DFT results

* Ga₂BiSe₄ [P4/nnc, #126], for T = 600 K: r²SCAN+rVV10 3rd-order/2nd-order force ratio in percent for thermal displacements with classical statistics 25, percent of heat-carrying phonon scattering due to four-phonon processes 12, percent of lattice heat conduction due to interband phonon tunneling 10
* Ni15PdZn4 [P4/mmm]: r2SCAN resistivity–mean free path product along the worst axis 15.3 ×10⁻¹⁶ Ω m², degree of spin polarization of the current 44 %
* CsCl-type AlFe: r²SCAN+D3 spin moment of iron 2.18 Bohr magnetons [experiment: ordered moment = 0 μB (for Fe)]
* IrRuGa₂ [Fm3̄m, #225]: PBEsol+DMFT computed band gap 0.0 eV
* Cd2SnAs4 [Pnma]: r²SCAN+rVV10 c-axis electron effective mass 0.13 m_0, me* along b 0.22 m_0, me*[100] 0.37 m_0
* C₃HI₂NS [P2₁/c, #14]: r²SCAN+rVV10 computed band gap 3.1 eV
* wurtzite AlN [P63mc], Ga on Al's site next to interstitial N: HSE06 trap level Et − Ev (3+/2+) 0.21 eV, trap depth Ec − Et (3+/2+) 5.39 eV, trap level Et − Ev (2+/+) 0.71 eV, trap depth Ec − Et (2+/+) 4.88 eV, trap level Et − Ev (+/0) 2.29 eV, donor ionization energy (+/0) 3.31 eV
* AgGdTe₂ [P4̄2₁m, #113]: PBEsol+SOC magnetization M 0.0 μB/atom
* Mo₂BaO₆ [P1̄, #2]: r2SCAN ρ_calc 5.29 g/cm3, formation energy ΔEcp relative to the most competing phases 72 meV atom⁻¹, cohesive energy 5.84 eV atom⁻¹, DOS at EF 0.13 per eV per atom
* amorphous Ge₂₅Te₅₂.₅S₂₂.₅: a learned potential volumetric mass density 4.627 g/cm3, number of atoms per unit volume 30.166 atoms/nm³, mean coordination number ⟨r⟩ 2.603
* LiNbO3-type TiMgO₃: r2SCAN formation energy from the elements -3.2 eV atom⁻¹ [experiment: TiMgO3 (R-3): formation enthalpy = -1570 kJ/mol (298 K, Kubaschewski's thermochemical tables)]
* DyPr₃Cs₄S₈ [R3̄m, #166]: r²SCAN+rVV10 shifted to the HSE06 gap (remark: 4f levels left out) energy at which direct absorption first reaches 1 per micrometre 3.33 eV, computed blueshift of the absorption onset from the bandgap 0.36 eV, energy at which direct absorption first reaches 10 per micrometre 3.54 eV, direct absorption coefficient at 589 nm 0.00 per μm, photovoltaic efficiency limit of a 0.5 μm film from direct optical transitions 2.0 %
* Sc₃Na₂RbSe₆ [Cm, #8]: PET-OMAD-S (machine-learned potential) V/N 24 Å^3/atom
* Cu₄NiCo₅ [P3m1, #156]: SevenNet-0 (machine-learned potential) B0 167 GPa
* InZrRh₂ [I4/mmm, #139]: r2SCAN electrical resistivity at 300 K 14 μΩ-cm
* Al8PAs5Sb2 [R3m], -0.5% biaxial strain in the (11-20) plane: HSE06 V/N 24 Å^3/atom
* ZrHf₂GeO₈ [Cmmm, #65]: rMGGAC computed band gap 3.3 eV
* Zr₂MgN [C2/m, #12]: RPA@r²SCAN formation energy from the elements -0.9 eV atom⁻¹
* CrGa₂Cl₈ [C2/m, #12]: r²SCAN+U+rVV10 formation energy from the elements -1.3 eV atom⁻¹
* corundum (Al₂O₃), Cuᵢ–Zn_Al: r2SCAN (remark: Zn_Al–Cu_i can rearrange into a lower defect) trap level Et − Ev (+/0) 2.47 eV
* CrNdS₃ [Pnma, #62]: r²SCAN, over all directions effective mass of electrons 0.52 m_0
* LaSb [P4/mmm]: r²SCAN+rVV10 EF-referenced center of mass of the occupied Sb 5p partial DOS -2.51 eV
* SnZrAu₂ [P4/mmm, #123]: r2SCAN CIE 1976 lightness 77, a* -2, CIELAB b* 4, colour coordinate C* (CIELAB) 5
* AlIn₄As₅(112̄0) slab [R3m, #160]: r²SCAN+rVV10 E_surf 0.7 J m⁻²